VAgAu4 (Pmmm)
functional: r²SCAN
distance to the convex hull: 30 meV/atom
cohesive energy: 3.63 eV per atom
electronic density of states at the Fermi level N(EF): 0.44 per eV per atom
bare Sommerfeld coefficient: 6.30 mJ/(mol K²)
ρ_calc: 15.31 g/cc
SOC-corrected formation energy: -0.095 eV per atom

Ti₈Hf (I4/mmm, no. 139)
functional: r²SCAN
distance to the convex hull: 104 meV/atom
cohesive energy: 4.77 eV per atom
electronic density of states at the Fermi level N(EF): 1.55 per eV per atom
bare Sommerfeld coefficient: 32.76 mJ/(mol K²)
ρ_calc: 5.78 g/cc
SOC-corrected formation energy: 0.095 eV per atom

InNiSb (F-43m)
functional: PBEsol+DMFT
γ: 3.003 mJ/(mol K²)

ZnAuSr₃ (Pmmn, no. 59)
functional: r²SCAN
distance to the convex hull: 57 meV/atom
cohesive energy: 2.43 eV per atom
electronic density of states at the Fermi level N(EF): 0.75 per eV per atom
bare Sommerfeld coefficient: 8.80 mJ/(mol K²)
ρ_calc: 4.81 g/cc
SOC-corrected formation energy: -0.382 eV per atom

FeB₄ (Pnnm, no. 58), double counting: fixed, bands: r2scan, kelvin: 600
functional: r2SCAN+DMFT at 600 K with a fixed double counting, paramagnetic
PM-state E_gap (DMFT): 0.0 eV
DFT+DMFT mass enhancement factor: 1.20
Sommerfeld coefficient γ per formula unit from DMFT: 4.3 mJ/(mol K²)
long-time local moment from DMFT: 0.20 μ_B
max. local √⟨m_z²⟩ (DMFT): 1.57 μ_B
lab value: FeB4 (Pnnm): band gap = 0 eV (a metal, no gap), Sommerfeld coefficient = 10.2 mJ/(mol K²) (from the specific heat)

Pt₆Rh₅Co (Immm, no. 71)
functional: r²SCAN
distance to the convex hull: 18 meV/atom
cohesive energy: 5.55 eV per atom
electronic density of states at the Fermi level N(EF): 1.25 per eV per atom
bare Sommerfeld coefficient: 35.5 mJ/(mol K²)
ρ_calc: 16.76 g/cc
SOC-corrected formation energy: -0.048 eV per atom

Yb2FeS4 (Fd-3m)
functional: r²SCAN
distance to the convex hull: 46 meV/atom
cohesive energy: 4.56 eV per atom
electronic density of states at the Fermi level N(EF): 1.01 per eV per atom
bare Sommerfeld coefficient: 16.59 mJ/(mol K²)
ρ_calc: 5.53 g/cc
SOC-corrected formation energy: -1.642 eV per atom

Ni₂NdAs₂ (I4/mmm, no. 139)
functional: r²SCAN
distance to the convex hull: 23 meV/atom
electronic density of states at the Fermi level N(EF): 0.37 per eV per atom
bare Sommerfeld coefficient: 4.35 mJ/(mol K²)
ρ_calc: 8.21 g/cc

Ni₂PrSi₂ (I4/mmm, no. 139)
functional: r²SCAN
distance to the convex hull: 0.0 meV/atom
electronic density of states at the Fermi level N(EF): 0.62 per eV per atom
bare Sommerfeld coefficient: 7.30 mJ/(mol K²)
ρ_calc: 6.59 g/cc

Ba₆Ga₂O₁₀ (I4/m, no. 87)
functional: a learned potential, harmonic, on a structure that the potential relaxed and DFT didn't
edge ratio ν_high/ν_low of the lowest-lying vibrational band gap predicted by an ML potential (1 for a gapless spectrum): 1.17
zero-point energy from a machine-learned potential: 48.7 meV/atom
vibrational entropy at 298 K from a machine-learning potential: 499 J/(mol K)

Ga₄LaBa (Immm, no. 71)
functional: r²SCAN
distance to the convex hull: 47 meV/atom
cohesive energy: 3.54 eV per atom
electronic density of states at the Fermi level N(EF): 0.51 per eV per atom
bare Sommerfeld coefficient: 7.26 mJ/(mol K²)
ρ_calc: 5.87 g/cc

WCaBa₂O₆ (I4/m, no. 87)
functional: GGA-PBEsol
αV/3 (300 K): 10.46 10⁻⁶/K
in-plane (⊥ c) coefficient of linear thermal expansion at 300 K: 16.86 10⁻⁶/K
linear thermal expansivity along c at 300 K: -2.322 10⁻⁶/K
Grüneisen coefficient at a temperature of 300 K: 1.661
Cp(300 K): 207.7 J/(mol K)
third-law entropy at 298.15 K: 255.7 J/(mol K)